Computed values

La2Mn3FeSi4 [P-4m2]; r²SCAN with spin–orbit coupling; spin magnetisation: 0.18 T
ZrCu2As2 [P-3m1]; r²SCAN; states at the Fermi level per eV per atom of its element (Zr 4d): 0.32; states at the Fermi level per eV per atom of its element (Cu 3d): 0.044; states at the Fermi level per eV per atom of its element (As 4s): 0.003; states at the Fermi level per eV per atom of its element (As 4p): 0.083
NaCl-type KI; r²SCAN+rVV10 (remark: without LO-TO splitting); highest zone-center phonon: 110 cm-1 [expt.: KI (Fm-3m): highest zone-centre phonon 101 cm⁻¹ (film, far-infrared transmission)]
SrPbTeO6 [P312], +4.5% shear strain between [0001] and [11-20]; PBEsol; static dielectric constant: 11
LaCuPb [P63/mmc]; r²SCAN; unscreened plasma energy of free electrons: 2.01 eV; least unscreened plasma energy over polarisations: 1.40 eV; lowest plasmon: 11.40 eV; sunlight absorbed by an opaque piece: 49 %; daylight through a 10 nm film: 31 %; width of hyperbolic range: 0.00 eV
CaTi4O9 [P4/n], p-type conduction; HSE06 with spin–orbit coupling; Seebeck coefficient at 600 K (doping 1e+18 per cm³): 816 μV/K; Seebeck coefficient at 600 K (doping 1e+19 per cm³): 618 μV/K; Seebeck coefficient at 600 K (doping 1e+20 per cm³): 419 μV/K; Seebeck coefficient at 600 K (doping 1e+21 per cm³): 220 μV/K
YCuS2 [Pnma], P on S's site, site 4c at 0.46 0.25 0.75, in the growth that favours it most; r²SCAN with HSE06 band edges; formation energy with Fermi level in mid gap: 1.05 eV
Cu2Se [C2/m]; r²SCAN+rVV10; absorption of a small sphere in water (400 to 700 nm): 14 μm²/μm³; absorption of a small sphere in water (700 to 1350 nm): 2.6 μm²/μm³
MgAg2SnSe4 [I-4]; PBEsol+SOC; volume: 27 Å³/atom
Ba3O2S [P-3m1]; HSE06; electronic permittivity: 4.03; refractive index: 2.01; birefringence: 0.001; reflectance below the gap: 0.112; electronic polarisability: 17.8 Å³ per formula unit
Y2CoPtB [P4/mmm]; HSE06; elastic constant C33: 299.1 GPa; elastic constant C44: 12.71 GPa; Poisson's ratio (Hill average): 0.344; longitudinal speed of sound in a polycrystal: 4.505 km/s; transverse speed of sound in a polycrystal: 2.195 km/s; elastic Debye temperature: 278.3 K
CrRh5As [P4/mmm]; r²SCAN; volume: 14 Å³/atom
Gd3Pt [Pnma]; r²SCAN; resistivity times mean free path along worst axis: 43.7 ×10⁻¹⁶ Ω m²; spin polarisation of current: -16 %
MgSnC2N4 [R-3m]; GW (G₀W₀@r²SCAN); theoretical band gap: 3.1 eV
cubic antiperovskite Rb3AuO, point defect Se(O), 1 in 7; PBEsol; substitution energy: 0.5 eV
amorphous zinc tin tungsten indium oxide (Sn/(Zn+Sn+W+In) = 0.14, W/(Zn+Sn+W+In) = 0.07, In/(Zn+Sn+W+In) = 0.05); r²SCAN (remark: a learned potential made the glass); static dielectric constant: 14.344
Ba3In2O6 [I4/mmm], +1.5% uniaxial strain along [100], other dimensions held; PBEsol; electron effective mass: 0.31 m_e
platinum(100) contact on potassium tetrafluoroaluminate (001); r²SCAN+rVV10 with HSE06 band edges (remark: this method failed a lab check: a barrier's change between two metals on one substrate); electron barrier: 6.91 eV; hole barrier: 2.79 eV
a-SiBON (30.6 at.% Si, 9.1 at.% B, 31.4 at.% O and 29 at.% N); r²SCAN+rVV10 (remark: a learned potential made the glass); longitudinal speed of sound: 7.93 km/s; transverse speed of sound: 4.54 km/s
HfS3 [P21/m]; HSE06, on the structure from r²SCAN+rVV10, of the electrons alone, at long wavelengths; birefringence in HSE06: 0.444; refractive index in HSE06: 2.522
MnP4O11 [P21/c]; r²SCAN+U (remark: without LO-TO splitting); highest zone-center phonon: 1341 cm-1
K2GeSe3 [P-1]; r²SCAN+rVV10 and r²SCAN; mean longitudinal polar phonon: 20 meV
LaPdGa [Pnma], (101) surface; the study of adsorption in HSE06+D4 (starting from r²SCAN's structures); adsorption energy of H by HSE06+D4: -0.73 eV; adsorption energy of CO by HSE06+D4: -1.46 eV; adsorption energy of H less that of CO by HSE06+D4: 0.73 eV
(H3O)ClO4 [P2_1/c]; r²SCAN+rVV10; hole mass (at 10° from a): 7.8 m_e; hole mass (at 10° from the normal to the ab plane): 12 m_e; hole mass (along b): 50 m_e
CsSb2S4 [P-1], electron transport; HSE06 with spin–orbit coupling; Seebeck coefficient at 600 K (doping 1e+18 per cm³): -566 μV/K; Seebeck coefficient at 600 K (doping 1e+19 per cm³): -368 μV/K; Seebeck coefficient at 600 K (doping 1e+20 per cm³): -180 μV/K; Seebeck coefficient at 600 K (doping 1e+21 per cm³): -42 μV/K
LaRhZn11 [C2/m]; r²SCAN; mean Bader basin volume (La): 21.7 Å³; mean Bader basin volume (Rh): 18.4 Å³; mean Bader basin volume (Zn): 14.9 Å³
C10H4F2 [P2_1/c]; r²SCAN+rVV10; bulk over shear modulus: 2.07; longitudinal sound speed: 3.61 km/s; transverse sound speed: 1.96 km/s; mean sound speed: 2.19 km/s; Debye temperature: 295 K; minimum lattice thermal conductivity: 0.86 W/(m K)
La3MoO6 [P6_3/mcm]; r²SCAN; largest atomic moment: 1.52 μB; magnetisation: 0.00 T; lead of parallel spins over the best other order: -16 meV per magnetic atom
wurtzite GaP [P6_3mc], point defect Si(Ga); HSE06; transition level above valence band (+1/0): 2.14 eV; transition level below conduction band (+1/0): 0.02 eV [expt.: GaP (zincblende, F-43m): defect level below the conduction band 0.085 eV (for Si, donor, Ga site)]
La2Y [P6_3/mmc], spin-orbit: if heavy; anisotropic Eliashberg theory in r²SCAN (remark: relaxed again to a volume 9% larger than its try's); superconducting temperature by anisotropic Eliashberg theory in r2SCAN, with any correction for spin-orbit coupling: 13.7 K
1L-MoSTe/1L-antimony triiodide; r²SCAN+rVV10 with HSE06 band edges (remark: this method failed a lab check: barrier for holes); hole barrier from the lower sheet into the upper: -1.68 eV
Mg2Pt3Ga [R-3m]; r²SCAN; width of hyperbolic range: 0.00 eV; mean interband ε2 from 800 to 2500 nm: 33